Calculated properties

Sc2IrO6 [P4_2/mnm, tetragonal]; GGA-PBEsol; elastic modulus C33: 319.6 GPa; elastic modulus C44: 74.99 GPa; VRH Poisson's ratio: 0.347
Sr2SnGeN [P2_1/m, monoclinic]; r2SCAN+rVV10; worst-axis resistivity scaling figure of merit ρ0 × λ: 478 ×10⁻¹⁶ Ω m²
PbTi2O6 [C2/m, monoclinic], 300 K; r²SCAN; a-axis lattice thermal conductivity of a single 100 nm grain: 3.1 W/(m K); b-axis lattice thermal conductivity of a single 100 nm grain: 5.7 W/(m K); c-axis κph within one 100 nm crystallite: 3.4 W/(m K)
BaZnGe [P6_3/mmc, hexagonal], under biaxial strain of +1.6% in the (0001) plane; GGA-PBEsol; volume: 27 Å³ per atom; vs measured: unstrained BaZnGe (P63/mmc): volume 27.68 Å³/atom (diffraction)